Calculated properties

r2SCAN+rVV10 gives C5H9NO6S (P-1) a bulk modulus B_0 of 17 GPa.

r2SCAN+rVV10 predicts that GaCa2SbSe5 (Cmc21) has a bulk modulus B_0 of 49 GPa.

r2SCAN+rVV10 gives CaPo (Fm-3m) a bulk modulus B_0 of 37 GPa.

r2SCAN gives Sn2Al4La3 (P-62m) a bulk modulus B_0 of 63 GPa.

r2SCAN gives Sn11GdSr4O16 (P1) a bulk modulus B_0 of 36 GPa.

r2SCAN predicts that Cu5Sc5O13 (P1) has a bulk modulus B_0 of 150 GPa.

PET-MAD-S 1.6 (machine-learned potential) gives CaBa3Se4 (Cmmm) a bulk modulus B_0 of 42 GPa.

Experimentally, CdTe (zincblende, F-43m) has a bulk modulus of 42 GPa (powder, high-pressure XRD). Stillinger-Weber (force field) gives wurtzite CdTe (P63mc) a bulk modulus B_0 of 43 GPa.

PET-OMat-S (machine-learned potential) gives CoRhSrAs2 (I-4m2) a bulk modulus B_0 of 71 GPa.

r2SCAN gives Mo6SnGe (P4/mmm) a bulk modulus B_0 of 230 GPa.

PBE0 predicts that D03 triiron silicide has a bulk modulus B_0 of 123 GPa.

r2SCAN+rVV10 predicts that CaEuN2 (C2/m) has a bulk modulus B_0 of 59 GPa.

r2SCAN gives stannite CZGSe a bulk modulus B_0 of 68 GPa.

r2SCAN+rVV10 predicts that Bi2Mg2Sr (P-3m1) has a bulk modulus B_0 of 38 GPa.

r2SCAN predicts that Tc5Si3 (I4/mcm) has a bulk modulus B_0 of 282 GPa.

r2SCAN predicts that Mo3RbO6 (P21/m) has a bulk modulus B_0 of 78 GPa.